Simulation summary

| Formula | Symmetry | Case | Theory | Result | measured |
|---|---|---|---|---|---|
| LiBePS4 | I-4 | - | HSE06 | calculated E_g^dir 4.10 eV | - |
| PdNiSn2 | P-3m1 | - | PBE+rVV10L | calculated bandgap 0.00 eV | - |
| Ca2BN2(N3) | R-3m | - | r2SCAN | ΔE_f -0.85 eV/atom | - |
| LiZnPS4 | I-4 | at 1.5 GPa | PET-MAD-S 1.6+D3(BJ) (machine-learned potential) | mean atomic volume 20.0 Å³ per atom | LiZnPS4 (I-4) at ambient pressure: volume = 20.96 Å³/atom (diffraction) |
| KCu4Te5 | Immm | - | r2SCAN | magnetic moment per atom 0.00 μB per atom | - |
| Rh4InAs3 | Imm2 | - | r2SCAN with the coupling to phonons | r2SCAN Sommerfeld coefficient 5.92 mJ/(mol K²) | - |
| EuNi2B2C | I4/mmm | - | PBE | modulus of elasticity in shear 69 GPa; E 182 GPa | - |
| LiPd2GaO6 | C2/c | - | r2SCAN | calculated E_g^dir 2.00 eV | - |
| CdHg2Te3 | C2 | uniaxially strained by +0.75% along [100] | PBEsol | calculated E_g (direct) 0.591 eV | - |
| α-BiB3O6 | - | - | r2SCAN | ε_s 8.6 | static permittivity = 13.8 (α, single crystal, 298 K, component eps33, constant stress) |
| CdZnGe2O6 | R3 | - | HSE06 | calculated E_g^dir 3.94 eV | - |
| cuprite (Cu2O) | - | - | PBE+D3(BJ) | calculated max. energy gap near E_F 0.480 eV; calculated ε(lowest unoccupied) − ε(highest occupied) 0.480 eV | band gap = 2.2 eV (cuprite) |
| AgRhP2S6 | P-31c | - | r2SCAN | ρ 3.64 g/cm^3; E_compound − E_competing phases 37 meV atom⁻¹; cohesive energy E_c 3.63 eV/atom | - |
| Nb3SbS6 | Cm | - | r2SCAN | magnetic moment per atom 0.00 μB per atom | - |
| NiFe2WN4 | I-42m | - | r2SCAN with spin-orbit coupling, self-consistent | K (self-consistent r2SCAN+SOC) -0.44 MJ/m³; E_MCA per magnetic atom (self-consistent r2SCAN+SOC) -0.124 meV | - |
| FeHPO3 | P-1 | - | r2SCAN+U | calculated E_g^dir 3.48 eV | - |
| TiTaMo | I4mm | - | r2SCAN | mean atomic volume 16.7 Å³ per atom | - |
| ZrCo3B2 | P6/mmm | - | PBE | ΔE_f -0.57 eV/atom | - |
| hexagonal close-packed Os | - | - | PET-OMAD-S (machine-learned potential) | bulk modulus 384 GPa | bulk modulus = 395 GPa (hcp) |
| Te6O11Cl2 | Cmcm | - | r2SCAN+rVV10 | mean atomic volume 16.0 Å³ per atom | Te6O11Cl2 (P21/m): volume = 16.12 Å³/atom (diffraction) |
| Ti | Fm-3m | - | r2SCAN | electron-phonon resistivity at 300 K 39.7 μΩ cm | Ti (α, hcp, P63/mmc): resistivity = 42 μΩ cm (293 K) |
| NaLiCl2 | R-3m | - | r2SCAN | hole self-trapping energy 1.07 eV; depth of the in-gap state of the self-trapped hole 3.02 eV | - |
| Ti3SiC2 | P63/mmc | - | isotropic Eliashberg theory in PBEsol | superconducting transition temperature from isotropic Eliashberg theory 0.0 K | - |
| H3C–Si–Si–CH3 dimers at −0.5% strain | - | - | Quantum ESPRESSO (PBE, equivalent core) | Si 2p chemical shift for the right-hand atom 0.38 eV | - |